Calculated properties

Within r2SCAN with HSE06 band edges, a substitutional Be impurity at the B site in Ba3Al(BO3)3 [R-3, rhombohedral] (in the growth that favours it most) is found to have an E_form at the VBM (q = +1) of 1.00 eV, an E_form at the VBM (q = 0) of 2.22 eV and an E_form at the VBM (q = -1) of 3.63 eV.
Cs2NaZnF6 [Fm-3m, cubic] (+0.5% biaxial strain in the (111) plane) was studied in HSE06, where its atomic volume equals 17.1 Å³ per atom.
Y2SnSe4 [C2/m] was studied in TASK, where its hole eff. mass (directional harmonic avg.) equals 0.481 m_e.
C11H10BF2IN2 [P-1, triclinic] was studied in r2SCAN+rVV10, where its ⟨q_Bader⟩(C) equals 0.14 e, its ⟨q_Bader⟩(H) equals 0.07 e, its ⟨q_Bader⟩(B) equals 2.43 e, its ⟨q_Bader⟩(N) equals -1.53 e, its ⟨q_Bader⟩(I) equals 0.13 e and its ⟨q_Bader⟩(F) equals -0.86 e.
SiC [Cmmm, orthorhombic] was studied in LDA, where its lowest zone-center optical phonon frequency (negative if imaginary) equals 237.4 cm-1.
Within r2SCAN+rVV10 shifted to the HSE06 gap, Na2LiBi [P6_3/mmc, hexagonal] is found to have a theoretical blueshift of the absorption onset from the bandgap of 0.12 eV, a threshold energy for direct absorption of 10 per micrometer of 2.16 eV, a direct optical absorption coefficient α at λ = 589 nm of 8.4 per μm and an ideal solar cell efficiency for a 0.5 μm thick absorber with direct absorption only of 14.6 %.
Experimentally, B13C2 (R-3m) has a linear thermal expansion coefficient of 4.76 10⁻⁶/K (in the basal plane, 293 to 708 K, X-ray diffraction). Within r2SCAN, B13C2 [R-3m, rhombohedral] is found to have an orientation-averaged linear expansion coefficient α(300 K) of 2.3 10⁻⁶/K, a mean coefficient of linear thermal expansion from 300 to 1000 K of 4.8 10⁻⁶/K, an α_L (full QHA, 300 K) of 2.3 10⁻⁶/K, a thermodynamic Gruneisen parameter (300 K) of 0.59, a (∂P/∂T)_V at 300 K of 1.5 MPa/K and a zero-point volume expansion of 1.16 % of volume.
Within r2SCAN, Li2CaThS4 [P2/m, monoclinic] is found to have an electron effective mass m* of 0.79 m_e.
C12H11FO4S [P-1, triclinic] was studied in r2SCAN+rVV10, where its average Bader volume of C equals 9.5 Å3, its average Bader volume of H equals 6.0 Å3, its average Bader volume of O equals 16.2 Å3, its average Bader volume of S equals 16.8 Å3 and its average Bader volume of F equals 16.3 Å3.
Within r2SCAN, Ba3GaO [Pm-3m, cubic] is found to have a N(E) within ~0.4 eV of E_F of 0.776 states/eV per atom and a frequency of the highest optical mode at Γ in the computed cell of 290.1 cm-1.
Within r2SCAN, Ba2In3Ge [Cm, monoclinic] is found to have an elastic modulus c44 of 25.1 GPa, an elastic modulus c55 of 19.2 GPa, an elastic modulus c66 of 20.1 GPa, an elastic modulus c15 of -8.6 GPa, an elastic modulus c25 of 8.3 GPa and an elastic modulus c35 of -4.3 GPa.
Within r2SCAN, ScMg [P4/nmm, tetragonal] is found to have a bare Drude plasma energy of 3.85 eV, a lowest unscreened intraband plasma energy over electric-field directions of 2.39 eV, a lowest volume plasmon energy E_p of 12.05 eV, a plasmonic quality factor −ε_1/ε_2 at 633 nm of 0.28, a solar absorptance α_s (opaque) of 37 % and a daylight transmittance of a 10 nm film of 24 %.